| Compound | Symmetry | System | Functional | Remark | Result | measured |
|---|---|---|---|---|---|---|
| AgCu2InF8 | I-4, no. 82 | - | r²SCAN | - | hole mass (in the ab plane) 7.1 m_e | - |
| TlClO4 | Pnma, no. 62 | mobile holes (h⁺) | r2SCAN+SOC | - | Seebeck coefficient at 600 K (doping 1e+18 per cm³) 731 μV/K; Seebeck coefficient at 600 K (doping 1e+19 per cm³) 533 μV/K; Seebeck coefficient at 600 K (doping 1e+20 per cm³) 336 μV/K; Seebeck coefficient at 600 K (doping 1e+21 per cm³) 154 μV/K | - |
| Y3Cu2Sn4 | C2/m | - | r²SCAN | - | states at the Fermi level per eV per atom of its element (Y 4d) 0.76; states at the Fermi level per eV per atom of its element (Cu 3d) 0.071; states at the Fermi level per eV per atom of its element (Sn 5s) 0.021; states at the Fermi level per eV per atom of its element (Sn 5p) 0.17 | - |
| YbO(OH) | P2_1/m, no. 11 | - | r2SCAN shifted to the HSE06 gap | - | refractive index at 589 nm (perpendicular to the ab plane) 1.78; refractive index at 589 nm (along b) 1.83; refractive index at 589 nm (along a) 1.85 | - |
| cubic ZnS | - | - | r2SCAN+rVV10, harmonic | - | lowest phonon among the waves that double the cell (negative if imaginary) by r2SCAN 70 cm⁻¹; highest phonon at Γ without the LO shift by r2SCAN 279 cm⁻¹; lowest optical phonon at Γ (negative if imaginary) by r2SCAN 279 cm⁻¹; mean phonon frequency by r2SCAN 217 cm⁻¹; zero-point energy by r2SCAN 40.4 meV per atom; ratio of the lowest phonon gap's upper edge to its lower (1 if there is no gap) by r2SCAN 1.3 | highest zone-centre phonon 277.5 cm⁻¹ (16 K, Raman scattering) |
| K2PrNpO6 | Fm-3m | - | r2SCAN shifted to the HSE06 gap | 4f levels left out | refractive index at long wavelengths 1.99; electronic permittivity 3.95; refractive index at 589 nm 2.06; Abbe number 19; onset of direct absorption at 1 per μm 4.06 eV; calculated onset above band gap 0.86 eV | - |
| HfCu2Zn5 | Immm | - | r²SCAN | - | bulk modulus 118 GPa | - |
| RbAtBr4 | C2/c, no. 15 | - | r2SCAN+rVV10 | - | distance to the next valence band 0.06 eV | - |
| CsRb2UBr6 | P2_1/c, no. 14 | - | r2SCAN+U | - | site moments (U) 2.79 μB | - |
| Li2CdPuCl8 | P2/m, no. 10 | - | r2SCAN+rVV10 | - | electron density of states mass 9.2 m_e; effective density of conduction states at 300 K 7e+20 per cm³; distance to the next conduction band of its spin 0.05 eV; distance to the conduction bottom of the other spin 1.16 eV; hole mass 2.3 m_e; hole density of states mass 3.7 m_e | - |
| CdAs2 | I4_122, no. 98 | uniaxial ε_[110] = -2.25%, ε_⊥ = 0 | HSE06 | - | mean distance to the nearest neighbour 2.521 Å; shortest distance from As to its first shell of neighbours 2.429 Å; longest distance from As to its first shell of neighbours 2.715 Å | - |
| CaFe2O4 | Cmcm | at 300 K | r2SCAN+U | - | cubic forces at classical thermal displacements percent of harmonic 15; four phonon percent of heat carrying phonons scattering 9; tunnelling percent of conductivity 10 | - |
| PrHS | P63/mmc | - | r²SCAN | - | volume 17.5 Å³ per atom | - |
| sillimanite (Al2SiO5) | Pnma, no. 62 | H at an interstitial site, at the chemical potential limit most favorable to the defect | r2SCAN with HSE06 band edges | - | formation energy with Fermi level in mid gap 1.74 eV | - |
| ZnCd5Se2Te4 | P3m1 | - | PBEsol | - | lowest optical phonon at the zone centre (negative if imaginary) 19.49 cm⁻¹; mean lattice thermal conductivity at 300 K 3.612 W/(m K); lattice thermal conductivity across the c axis at 300 K 3.868 W/(m K); mean lattice thermal conductivity at 300 K with a single isotope of each element 3.666 W/(m K) | - |
| CrSn | P2_13, no. 198 | - | MACE-MPA-0 (machine-learned potential) | not the ground state | volume 18.5 Å³ per atom | - |
| wolframite-type GaTaO4 | - | (010) surface, t_film = 16.7 Å | r2SCAN+rVV10 | - | calculated smallest direct gap 3.840 eV | - |
| quadruple perovskite PrCu3Mn4O12 | Im-3 | - | HSE06 | 4f levels left out | calculated gap of one spin 3.33 eV | - |
| Nb4Ru5Al | P4/mmm | - | r²SCAN | - | net moment 0.10 μB per atom | - |
| Rb2S | Pnma, no. 62 | - | r²SCAN | - | density 3.19 g/cm³; energy above competing phases 14 meV/atom; cohesive energy 2.68 eV/atom | Rb2S (Fm-3m): density 2912 kg/m³ (298 K), cohesive energy 2.75 eV per atom (heats of formation) |
| alpha″-Fe8N | - | (110) surface, 4 Fe termination above Fe4N | r²SCAN | - | work function 4.78 eV | - |
| BaLa2O2 | I4/mmm | +2% biaxial strain in the (110) plane | AM05 | doubtful: it relaxed to a cell whose proportions differ from the given one's by over 8% | volume 32.8 Å³ per atom | - |
| TlAgFe2Cl8 | R-3, no. 148 | - | r2SCAN+U+rVV10 | - | mean Bader basin volume (Tl) 32.1 Å³; mean Bader basin volume (Ag) 18.7 Å³; mean Bader basin volume (Fe) 11.2 Å³; mean Bader basin volume (Cl) 29.1 Å³ | - |
| a-W0.35Ni0.25P0.25B0.15 | - | - | r²SCAN | a learned potential made the glass; this method failed its lab check | total thermal conductivity at 300 K 3.76 W/(m K); electronic thermal conductivity at 300 K 3.31 W/(m K); vibrational thermal conductivity at 300 K 0.45 W/(m K) | - |
| RbOH | Cmc2_1, no. 36 | - | r²SCAN | - | largest longitudinal e 0.11 C/m²; largest longitudinal d 7.5 pC/N; largest shear d 11.5 pC/N; size of hydrostatic d 3.0 pC/N; largest longitudinal g 93.3 mV m/N; largest thickness coupling k2 0.4 % | - |
| Ti6AuSb | Pm-3 | - | r²SCAN | - | field gradient Vzz (Ti) -2.72 ×10²¹ V/m²; field gradient's asymmetry (Ti) 0.11; quadrupole coupling size (Ti) 16.3 MHz; highest NQR line (Ti) 3.48 MHz; field gradient Vzz (Sb) -0.12 ×10²¹ V/m²; field gradient's asymmetry (Sb) 0.00 | - |
| rock-salt NaF | - | - | vdW-DF2 | - | longitudinal speed of sound 5.87 km/s; transverse speed of sound 3.47 km/s; Debye temperature 488 K | longitudinal speed of sound 5.663 km/s (NaCl structure, polycrystal, derived from elastic constants and density, VRH average), transverse speed of sound 3.33 km/s (cubic, single crystal, 298 K), Debye temperature 492 K (NaCl structure, 298 K, from elastic constants) |
| Ti5NbNi4 | P4/mmm | - | r²SCAN | - | states at the Fermi level 0.88 per eV per atom | - |
| KMnScF6 | P-31c, no. 163 | - | r2SCAN+U | - | electron density of states mass 0.48 m_e; effective density of conduction states at 300 K 8.2e+18 per cm³; distance to the next conduction band of its spin 0.22 eV; distance to the conduction bottom of the other spin 0.34 eV; hole mass 38 m_e; hole density of states mass 20 m_e | - |
| Sr2MgZn3Ge4 | P-4m2, no. 115 | - | r²SCAN | - | field gradient Vzz (Sr) 2.28 ×10²¹ V/m²; field gradient's asymmetry (Sr) 0.37; quadrupole coupling size (Sr) 16.8 MHz; highest NQR line (Sr) 2.77 MHz; field gradient Vzz (Mg) -0.77 ×10²¹ V/m²; field gradient's asymmetry (Mg) 0.00 | - |
| olivine-type Mg2SiS4 | - | interstitial Si | HSE06 | - | transition level above valence band (+4/+2) 1.17 eV; transition level below conduction band (+4/+2) 2.85 eV; transition level above valence band (+2/0) 2.03 eV; transition level below conduction band (+2/0) 2.00 eV; transition level above valence band (0/-1) 2.95 eV; transition level below conduction band (0/-1) 1.08 eV | - |
| Ca2Ir2Si | C2/c, no. 15 | - | r2SCAN+SOC | The undoped crystal's own electrons and holes change the coefficient by 10 μV/K or more up to 10²¹ per cm³ at 300 K, up to 10²¹ at 600 K and up to 10²¹ at 900 K, and the second set's often at heavier doping and lower temperature too. Those values, of which some even have their sign reversed, hang on the overlap, and on giving electrons and holes the same relaxation time. HSE06 gives these bands no gap | undoped conductivity over relaxation time (300 K) 100 ×10¹⁸ per Ω m s; undoped conductivity over relaxation time (600 K) 100 ×10¹⁸ per Ω m s; undoped conductivity over relaxation time (900 K) 100 ×10¹⁸ per Ω m s | - |